Calculated properties

Task: estimate the r2SCAN+rVV10 result for single-layer GaSe on a Re(0001) electrode.
Answer: unrelaxed work of separation 1.05 J/m², spacing 2.50 Å and work function of the contact 5.04 eV

Q: What does r2SCAN+rVV10 give for C2H7CeO8S in P-1?
A: The distance to the next valence band of its spin is 0.00 eV.

Q: What does HSE give for N substituting for Te (NTe) in Cd2MgTe3 in Cc (Wyck. 4a, frac. coords. 0.38 0.42 0.13) (remark: further charges may be stable)?
A: The transition level above valence band (+1/-1) is 0.13 eV and the transition level below conduction band (+1/-1) is 2.02 eV.

Q: What does r²SCAN give for Ta2Ni3Ge in P63/mmc?
A: The formation energy is -0.4 eV per atom.

In experiments on AgSbO3 (Fd-3m), the volume is 13.44 Å³/atom (298 K, diffraction).
Task: estimate the optB86b-vdW result for defect pyrochlore AgSbO3.
Answer: volume 14 Å³ per atom

Q: What does MS-B86bl give for a neutral Ba vacancy defect (VBa) in SnBaF6 in Fm-3m (supercell of 32 atoms)?
A: The net spin moment of the cell is 2 μB and the largest spin moment on one atom is 0.226 μB.

Q: What does r²SCAN give for ordered BeTe0.5Se0.5 in P-4m2 (600 K)?
A: The median free path (heat carriers) is 49 nm, the median speed (heat carriers) is 2.5 km/s and the median lifetime (heat carriers) is 19 ps.

Q: What does r2SCAN+D3(BJ) give for ZrHfI4Cl2 in C2 (+1% equibiaxial strain in (001))?
A: The lattice constant a is 7.357 Å, the lattice constant b is 12.52 Å, the lattice constant c is 6.277 Å, the density is 4.872 g/cm³, the mean distance to the nearest neighbour is 2.706 Å and the shortest distance from Hf to its first shell of neighbours is 2.511 Å.

Task: estimate the r²SCAN result for AlNbRh2 in Fm-3m.
Answer: formation energy -0.7 eV per atom

Q: What does r²SCAN give for AuVTi2 in P42/mmc?
A: The nearest neighbours (Ti–Ti) is 2.50 Å, the nearest neighbours (V–V) is 2.52 Å and the nearest neighbours (Ti–Au) is 2.81 Å.

Q: What does r²SCAN give for BaYInO4 in P21/c (at 300 K)?
A: The median free path (heat carriers) is 60 nm, the median speed (heat carriers) is 2.8 km/s and the median lifetime (heat carriers) is 19 ps.

Task: estimate the r²SCAN result for Ag2YLa in P4/mmm.
Answer: mean Bader charge (La) 1.31 e, mean Bader charge (Y) 1.58 e and mean Bader charge (Ag) -1.45 e

Task: estimate the r²SCAN result for In2Pd3Ca in P63/mmc (300 K) (remark: metallic, and in good metals electrons carry most of the heat; the lattice part leaves out scattering by electrons, so may be too high).
Answer: lattice thermal conductivity (a) 1.7 W/(m K), lattice thermal conductivity (b) 1.7 W/(m K) and lattice thermal conductivity (c) 1.1 W/(m K)

Task: estimate the r²SCAN result for GdKP4O12 in C2/c.
Answer: net magnetic moment 0.4 μB per atom

Task: estimate the r²SCAN result for Ni12VGe3 in P4/mmm.
Answer: shear modulus 102 GPa and Young's modulus 265 GPa

Q: What does r2SCAN + SOC give for holes in CuGa2AsSe2 in I-4m2 (remark: The undoped crystal's own electrons and holes change the coefficient by 10 μV/K or more up to 10¹⁸ per cm³ at 300 K, up to 10¹⁹ at 600 K and up to 10²⁰ at 900 K, and the second set's often at heavier doping and lower temperature too. Those values, of which some even have their sign reversed, hang on the gap, and on giving electrons and holes the same relaxation time. r2SCAN usually makes a gap too narrow. HSE06 gives these bands a gap of 0.82 eV)?
A: The Seebeck coefficient at 900 K (doping 1e+18 per cm³) is -82 μV/K, the Seebeck coefficient at 900 K (doping 1e+19 per cm³) is 16 μV/K, the Seebeck coefficient at 900 K (doping 1e+20 per cm³) is 285 μV/K and the Seebeck coefficient at 900 K (doping 1e+21 per cm³) is 151 μV/K.